Simulation summary

tetragonal Ir4SrSi3 (space group P4/mmm) / r2SCAN meta-GGA / energy above hull 28 meV/atom / cohesive energy 6.34 eV/atom / states at Fermi level 0.35 per eV per atom / unenhanced Sommerfeld coefficient 6.56 mJ/(mol K²) / density 11.78 g/cm³ / formation energy with spin-orbit coupling -0.774 eV/atom
rock-salt YbS (space group Fm-3m) / r2SCAN meta-GGA / energy above hull 0.0 meV/atom / cohesive energy 4.95 eV/atom / states at Fermi level 0.51 per eV per atom / unenhanced Sommerfeld coefficient 2.40 mJ/(mol K²) / density 7.94 g/cm³ / formation energy with spin-orbit coupling -2.453 eV/atom; vs experiment: cohesive energy 199.4 kcal/mol (mass spectrometry), density 7.38 g/cm³, formation enthalpy -97.9 kcal/mol (298 K)
orthorhombic Mn2Nb4Si5 (space group Ibam) / r2SCAN meta-GGA / energy above hull 23 meV/atom / cohesive energy 5.62 eV/atom / states at Fermi level 0.41 per eV per atom / unenhanced Sommerfeld coefficient 10.7 mJ/(mol K²) / density 6.49 g/cm³
Ba3Pd3Pt (space group C2/m) / r2SCAN meta-GGA / energy above hull 100 meV/atom / cohesive energy 4.04 eV/atom / states at Fermi level 0.37 per eV per atom / unenhanced Sommerfeld coefficient 6.16 mJ/(mol K²) / density 7.78 g/cm³ / formation energy with spin-orbit coupling -0.586 eV/atom
orthorhombic AlPt6Ti5 (space group Cmmm) / r2SCAN meta-GGA / energy above hull 28 meV/atom / cohesive energy 6.09 eV/atom / states at Fermi level 0.56 per eV per atom / unenhanced Sommerfeld coefficient 15.8 mJ/(mol K²) / density 13.05 g/cm³ / formation energy with spin-orbit coupling -0.983 eV/atom
orthorhombic SnAg2Sc3 (space group Cmmm) / r2SCAN meta-GGA / energy above hull 93 meV/atom / cohesive energy 3.91 eV/atom / states at Fermi level 0.81 per eV per atom / unenhanced Sommerfeld coefficient 11.40 mJ/(mol K²) / density 6.23 g/cm³ / formation energy with spin-orbit coupling -0.400 eV/atom
tetragonal Co4MgSc5 (space group P4/mmm) / r2SCAN meta-GGA / energy above hull 3 meV/atom / cohesive energy 4.35 eV/atom / states at Fermi level 0.37 per eV per atom / unenhanced Sommerfeld coefficient 8.7 mJ/(mol K²) / density 4.67 g/cm³
CaCe2PdPt2Pb3 (space group Amm2) / r2SCAN meta-GGA / energy above hull 0.0 meV/atom / cohesive energy 4.65 eV/atom / states at Fermi level 0.69 per eV per atom / unenhanced Sommerfeld coefficient 14.67 mJ/(mol K²) / density 11.07 g/cm³ / formation energy with spin-orbit coupling -0.855 eV/atom
Y8SiAs4S3 (space group R-3m) / r2SCAN meta-GGA / energy above hull 11 meV/atom / cohesive energy 5.53 eV/atom / states at Fermi level 0.22 per eV per atom / unenhanced Sommerfeld coefficient 8.2 mJ/(mol K²) / density 5.01 g/cm³
rhombohedral ordered ScTe0.5Se0.5 (space group R3m) / r2SCAN meta-GGA / energy above hull 43 meV/atom / cohesive energy 4.78 eV/atom / states at Fermi level 0.12 per eV per atom / unenhanced Sommerfeld coefficient 0.58 mJ/(mol K²) / density 5.43 g/cm³ / formation energy with spin-orbit coupling -1.563 eV/atom
Y5MgSe6 (space group C2/m) / r2SCAN meta-GGA / energy above hull 80 meV/atom / cohesive energy 5.01 eV/atom / states at Fermi level 0.40 per eV per atom / unenhanced Sommerfeld coefficient 11.2 mJ/(mol K²) / density 5.58 g/cm³
Ni4ZnIn (space group C2/m) / r2SCAN meta-GGA / energy above hull 112 meV/atom / cohesive energy 3.79 eV/atom / states at Fermi level 0.68 per eV per atom / unenhanced Sommerfeld coefficient 9.60 mJ/(mol K²) / density 9.32 g/cm³
orthorhombic Sn9Au4Ca11 (space group Cmmm) / r2SCAN meta-GGA / energy above hull 52 meV/atom / cohesive energy 3.48 eV/atom / states at Fermi level 0.37 per eV per atom / unenhanced Sommerfeld coefficient 20.6 mJ/(mol K²) / density 6.03 g/cm³ / formation energy with spin-orbit coupling -0.735 eV/atom
tetragonal ZnFeLa2C (space group P4/mmm) / r2SCAN meta-GGA / energy above hull 41 meV/atom / cohesive energy 4.53 eV/atom / states at Fermi level 0.68 per eV per atom / unenhanced Sommerfeld coefficient 8.05 mJ/(mol K²) / density 6.32 g/cm³
orthorhombic InAu10Ca (space group Pmmm) / r2SCAN meta-GGA / energy above hull 54 meV/atom / cohesive energy 3.45 eV/atom / states at Fermi level 0.33 per eV per atom / unenhanced Sommerfeld coefficient 9.2 mJ/(mol K²) / density 14.25 g/cm³ / formation energy with spin-orbit coupling -0.225 eV/atom
orthorhombic BiGe4Te5 (space group Immm) / r2SCAN+rVV10 / energy above hull 121 meV/atom / cohesive energy 3.13 eV/atom / states at Fermi level 0.37 per eV per atom / unenhanced Sommerfeld coefficient 8.6 mJ/(mol K²) / density 6.86 g/cm³ / formation energy with spin-orbit coupling -0.004 eV/atom
SmMn6Sn6 (space group P6/mmm) / r2SCAN meta-GGA / energy above hull 7 meV/atom / states at Fermi level 0.55 per eV per atom / unenhanced Sommerfeld coefficient 16.9 mJ/(mol K²) / density 7.63 g/cm³ / net moment without 4f moments 21.20 μB per formula unit / formation energy with spin-orbit coupling -0.195 eV/atom
orthorhombic Ir2Rh3V3 (space group Immm) / r2SCAN meta-GGA / energy above hull 87 meV/atom / cohesive energy 6.00 eV/atom / states at Fermi level 0.80 per eV per atom / unenhanced Sommerfeld coefficient 15.04 mJ/(mol K²) / density 12.77 g/cm³ / formation energy with spin-orbit coupling -0.429 eV/atom
hexagonal Ti4SiN2S (space group P-6m2) / r2SCAN meta-GGA / energy above hull 78 meV/atom / cohesive energy 6.00 eV/atom / states at Fermi level 0.56 per eV per atom / unenhanced Sommerfeld coefficient 10.48 mJ/(mol K²) / density 4.73 g/cm³
trigonal RuFeV (space group P-3m1) / r2SCAN meta-GGA / energy above hull 30 meV/atom / cohesive energy 5.41 eV/atom / states at Fermi level 0.53 per eV per atom / unenhanced Sommerfeld coefficient 3.78 mJ/(mol K²) / density 8.88 g/cm³
orthorhombic InZr4N2 (space group Cmcm) / r2SCAN meta-GGA / energy above hull 87 meV/atom / cohesive energy 6.19 eV/atom / states at Fermi level 0.36 per eV per atom / unenhanced Sommerfeld coefficient 5.88 mJ/(mol K²) / density 7.27 g/cm³
trigonal AlNi3Si2 (space group P-3m1) / r2SCAN meta-GGA / energy above hull 88 meV/atom / cohesive energy 4.94 eV/atom / states at Fermi level 0.22 per eV per atom / unenhanced Sommerfeld coefficient 3.12 mJ/(mol K²) / density 6.47 g/cm³
monoclinic PtFe (space group Cm) / r2SCAN meta-GGA / energy above hull 92 meV/atom / cohesive energy 5.42 eV/atom / states at Fermi level 0.63 per eV per atom / unenhanced Sommerfeld coefficient 2.96 mJ/(mol K²) / density 14.84 g/cm³ / formation energy with spin-orbit coupling -0.235 eV/atom; vs experiment: PtFe (P4/mmm): formation enthalpy -46 kJ/mol (high-temperature direct synthesis calorimetry); PtFe (tetraferroplatinum, P4/mmm): density 15.07 g/cm³
triclinic Ni5Fe7P4 (space group P1) / r2SCAN meta-GGA / energy above hull 12 meV/atom / cohesive energy 4.68 eV/atom / states at Fermi level 0.53 per eV per atom / unenhanced Sommerfeld coefficient 19.8 mJ/(mol K²) / density 7.55 g/cm³
Ru2TiAl (space group P4/mmm) / r2SCAN meta-GGA / energy above hull 9 meV/atom / cohesive energy 6.04 eV/atom / states at Fermi level 0.62 per eV per atom / unenhanced Sommerfeld coefficient 5.88 mJ/(mol K²) / density 8.30 g/cm³
NbCr4Ga (space group F-43m) / r2SCAN meta-GGA / energy above hull 307 meV/atom / cohesive energy 3.71 eV/atom / states at Fermi level 0.40 per eV per atom / unenhanced Sommerfeld coefficient 5.70 mJ/(mol K²) / density 7.84 g/cm³
trigonal Al2MoTi3 (space group P-3m1) / r2SCAN meta-GGA / energy above hull 0.0 meV/atom / cohesive energy 4.90 eV/atom / states at Fermi level 0.34 per eV per atom / unenhanced Sommerfeld coefficient 4.86 mJ/(mol K²) / density 5.10 g/cm³
tetragonal GaRh4Sc5 (space group P4/mmm) / r2SCAN meta-GGA / energy above hull 9 meV/atom / cohesive energy 5.46 eV/atom / states at Fermi level 0.32 per eV per atom / unenhanced Sommerfeld coefficient 7.6 mJ/(mol K²) / density 6.91 g/cm³
cubic Cd2MgYb (space group Fm-3m) / r2SCAN meta-GGA / energy above hull 0.0 meV/atom / cohesive energy 1.78 eV/atom / states at Fermi level 0.76 per eV per atom / unenhanced Sommerfeld coefficient 7.16 mJ/(mol K²) / density 7.57 g/cm³ / formation energy with spin-orbit coupling -0.317 eV/atom
tetragonal CuMnTi6 (space group I4/mmm) / r2SCAN meta-GGA / energy above hull 62 meV/atom / cohesive energy 4.42 eV/atom / states at Fermi level 0.83 per eV per atom / unenhanced Sommerfeld coefficient 15.68 mJ/(mol K²) / density 5.46 g/cm³
tetragonal Mn4WTi5 (space group P4/mmm) / r2SCAN meta-GGA / energy above hull 39 meV/atom / cohesive energy 4.50 eV/atom / states at Fermi level 1.17 per eV per atom / unenhanced Sommerfeld coefficient 27.6 mJ/(mol K²) / density 7.06 g/cm³ / formation energy with spin-orbit coupling -0.068 eV/atom
tetragonal RuLaGe (space group P4/nmm) / r2SCAN meta-GGA / energy above hull 0.0 meV/atom / cohesive energy 5.45 eV/atom / states at Fermi level 0.81 per eV per atom / unenhanced Sommerfeld coefficient 5.73 mJ/(mol K²) / density 7.80 g/cm³